revPBE gives low quartz (SiO<sub>2</sub>) (remark: doubtful: it includes the strain energy of another functional's geometry) a relative energy (rutile phase = 0) of -225.2 meV/atom.
r²SCAN gives tetragonal UCoSb<sub>2</sub> in P4/nmm (remark: the magnetic order is undecided) a highest magnetic moment on any atom of 2.34 μB, a μ_0M_s of 0.13 T, an absolute DOS spin polarization at E<sub>F</sub> of 34 % and an energy change from FM to the most stable non-FM ordering of -73 meV per magnetic atom.
MACE-MPA-0 (machine-learned potential) predicts that tetragonal MgCl<sub>2</sub> in I-42d has a volume of 33.5 Å3/atom. Experimentally, MgCl2 (P-3m1) has a volume of 22.68 Å³/atom (diffraction).
GGA-PBEsol gives orthorhombic BeCdO<sub>2</sub> in Pmn2<sub>1</sub> a polycrystalline shear modulus in the Voigt-Reuss-Hill approximation of 63.15 GPa and a Young's modulus E in the Hill approximation of 165.3 GPa.
PBEsol+DMFT at 600 K with a fixed double counting gives monoclinic Co<sub>6</sub>H in C2/m (double counting: fixed, kelvin: 600) a smaller of the magnetic-ion shares of the valence and conduction band edge states in DMFT, taken as 0 when no gap exists or a wide band sets it of 0.0 %.
r²SCAN gives rhombohedral ordered InTe<sub>0.5</sub>Se<sub>0.5</sub> in R-3m a width of the transparency window above the lowest plasmon of 0.00 eV, a width of the hyperbolic energy window of 0.00 eV, a C* value in CIELAB colour space of 20, a lightness L* of 66, a CIELAB red–green component of -9 and a yellowness (b*) of -17.
GGA-PBEsol gives tetragonal ordered In<sub>0.5</sub>Ga<sub>0.5</sub>P in P4/mmm a near-Fermi-level density of states (DOS, window half-width ≈ 0.2 eV) of 0.545 states/eV per atom.
r²SCAN gives monoclinic CaS<sub>2</sub>O<sub>7</sub> in P2<sub>1</sub> a ρ<sub>calc</sub> of 2.14 g cm⁻³, a decomposition energy (negative if stable) of -3 meV/atom and an E<sub>coh</sub> per atom of 4.71 eV/atom.
r²SCAN predicts that hexagonal Ti<sub>2</sub>Mn<sub>3</sub>Si in P6<sub>3</sub>/mmc has a ρ<sub>calc</sub> of 5.98 g cm⁻³.
PBE+D3(BJ) gives a nanosheet of monoclinic BiSc<sub>3</sub>SeTe<sub>5</sub> in Cm (1L) an energy of cleavage of 0.50 J/m2.
r²SCAN predicts that orthorhombic V<sub>2</sub>B<sub>3</sub> in Cmcm has a ρ<sub>calc</sub> of 5.42 g cm⁻³, a decomposition energy (negative if stable) of -3 meV/atom, an E<sub>coh</sub> per atom of 6.43 eV/atom and a DOS at E<sub>F</sub> of 0.39 per eV per atom.
r²SCAN gives body-centered cubic Rb (biaxially strained by +0.8% in the (111) plane) an ab-plane electron-phonon resistivity at 300 K of 5.434 uOhm cm, a phonon-limited resistivity along the c axis at 300 K of 5.255 uOhm cm, a λ<sub>e</sub>-ph of 0.103 and an electron mean free path (EMFP) at 300 K of 49.85 nm. As measured, unstrained Rb (bcc, Im-3m) has a resistivity of 12.5 μΩ cm (293.15 K).
HSE06 predicts that triclinic FeVO4 in P-1 has a magnetic moment of 0.00 μB/atom.
r²SCAN predicts that cubic LiTiNiIn in F-43m has an ion-clamped dielectric constant of 24.38, a lowest zone-center optical phonon frequency of 192 cm-1 and an ω<sub>max</sub>(Γ) with LO–TO splitting of 445 cm-1.
GGA-PBEsol predicts that trigonal BaAlGeH in P3m1 (at 8 GPa) has a polycrystalline shear modulus in the Voigt-Reuss-Hill approximation of 53.21 GPa, a Young's modulus E in the Hill approximation of 130.9 GPa, a c<sub>11</sub> of 188.6 GPa, a c<sub>12</sub> of 53.91 GPa and a c<sub>13</sub> of 56.36 GPa.
r²SCAN gives hexagonal ordered W<sub>0.5</sub>Mo<sub>0.5</sub>B<sub>2</sub> in P-6m2 a magnetic moment of 0.00 μB/atom.
the filling of voids (a learned potential's choice of filling) predicts that monoclinic CoP<sub>2</sub>O<sub>7</sub> in P2<sub>1</sub> (element: Li) has a lithium uptake in atoms per formula unit of 1.
GGA-PBEsol gives KYS2 in R-3m (-1.5% biaxial strain in the (0001) plane) a c<sub>33</sub> of 84.67 GPa, a c<sub>44</sub> of 30.13 GPa, an average in-plane stress (tensile positive) of -1.660 GPa, a Poisson's ratio (Voigt–Reuss–Hill average) of 0.246, a polycrystalline longitudinal sound velocity of 5.339 km/s and a S-wave velocity of the polycrystalline material of 3.097 km/s.
the learned potential PET-OMATPES, at its own relaxed structure and not DFT's predicts that tetragonal Pa<sub>2</sub>NiZn<sub>4</sub>Sb<sub>2</sub> in I4/mmm has a volume after relaxation with a machine learning potential of 20.73 Å3/atom, a ML-potential energy of formation for structures optimised with the same potential of -0.318 eV/atom and a MLIP energy above competing phases (MLIP-relaxed structures) of 117 meV/atom.
r²SCAN gives cubic RbKTc<sub>2</sub>Cl<sub>6</sub> in Fm-3m a highest magnetic moment on any atom of 3.87 μB and a μ_0M_s of 0.40 T.
r²SCAN predicts that cubic Tm<sub>3</sub>ScNi<sub>8</sub>Sn<sub>4</sub> in Pm-3m has a volume of 15.8 Å3/atom.
PBE0 gives zinc-blende GaAs in F-43m (+3% [001] uniaxial strain) a theoretical minimum vertical band gap of 1.736 eV. Measurements on unstrained GaAs (zincblende, F-43m) find a band gap of 1.42 eV (297 K, earlier measurement quoted from literature).
LDA predicts that tetragonal CdInGaTe<sub>4</sub> in I-4 has a ΔE<sub>f</sub> of -0.31 eV/atom.
GGA-PBE gives rhombohedral NaSiH<sub>3</sub> in R3m a ΔE<sub>f</sub> of -0.01 eV/atom.
HSE06 predicts that Cu(OH)F in P21/c has a theoretical smallest valence-to-conduction band separation at the same k-point of 4.28 eV.
r²SCAN gives ZnGaON in P3m1 a theoretical smallest valence-to-conduction band separation at the same k-point of 1.73 eV.
r2SCAN, Reuss's bound at 300 K gives tetragonal LaCo<sub>4</sub>B<sub>4</sub> in P4<sub>2</sub>/n a bulk modulus (Reuss bound) at 300 K calculated with r²SCAN of 206.3 GPa.
scattering in proportion to the density of states in r2SCAN gives orthorhombic Cu<sub>2</sub>ZnSiTe<sub>4</sub> in Pmm2 (temperature: 600, doping: 20) a thermopower at 600 K for electron doping of 10²⁰ cm⁻³ in the DOS scattering model of -49 uV/K and a Seebeck coefficient at 600 K and a hole concentration of 10²⁰ cm⁻³ (scattering rate proportional to the DOS) of -26 uV/K.
r²SCAN gives PbF4 in I4/mmm a ρ<sub>calc</sub> of 6.40 g cm⁻³, a decomposition energy (negative if stable) of 20 meV/atom and an E<sub>coh</sub> per atom of 3.31 eV/atom. Experimentally, it has a density of 6.7 g/cm³ (tetragonal, 298 K) and a cohesive energy of 3.02 eV per atom (heats of formation).
r2SCAN+rVV10 gives cubic PbF<sub>2</sub> a volume of 17.1 Å3/atom. In experiments on it, the volume is 18.02 Å³/atom (diffraction).
an independent-particle absorption spectrum (r2SCAN, shifted to HSE06's gap) gives InSnF3 in R3m a birefringence value (Δn) at λ = 589 nm of 0.697, a n at 589 nm of 2.36 and a theoretical absorption onset offset E<sub>onset</sub> − E<sub>g</sub> of 0.36 eV.
r2SCAN+rVV10 gives SnB4O7 in P21212 a ΔE<sub>f</sub> of -2.37 eV/atom.